{"compound": "Ba2GeS3F2", "space_group": "Pnma", "method": "r2SCAN", "volume per atom [Å3/atom]": 23}
{"compound": "NiPd", "space_group": "P4/mmm", "method": "r2SCAN", "volume per atom [Å3/atom]": 13}
{"compound": "SiGe7", "space_group": "Pmm2", "system": "under biaxial strain of -0.5% in the (001) plane", "method": "LDA", "volume per atom [Å3/atom]": 21}
{"compound": "dibarium nitride (Ba2N)", "space_group": "R-3m", "system": "under biaxial strain of +2% in the (0001) plane", "measured": "unstrained Ba2N (R-3m): volume 35.03 Å³/atom (293 K, diffraction)", "method": "PBEsol", "volume per atom [Å3/atom]": 34}
{"compound": "rock-salt caesium chloride", "measured": "volume 43.24 Å³/atom (diffraction)", "method": "PET-OMAD-S (machine-learned potential)", "volume per atom [Å3/atom]": 41}
{"compound": "Mg4Zr5Ni6", "space_group": "Amm2", "method": "r2SCAN", "volume per atom [Å3/atom]": 17}
{"compound": "niobium trisulphide (NbS3)", "space_group": "P-1", "system": "treated as non-magnetic", "method": "PBE", "volume per atom [Å3/atom]": 22}
{"compound": "zinc-blende ZnTe", "system": "under uniaxial strain of +1% in the [111] direction", "measured": "unstrained ZnTe (F-43m): volume 28.22 Å³/atom (diffraction)", "method": "bond-order (force field)", "volume per atom [Å3/atom]": 27}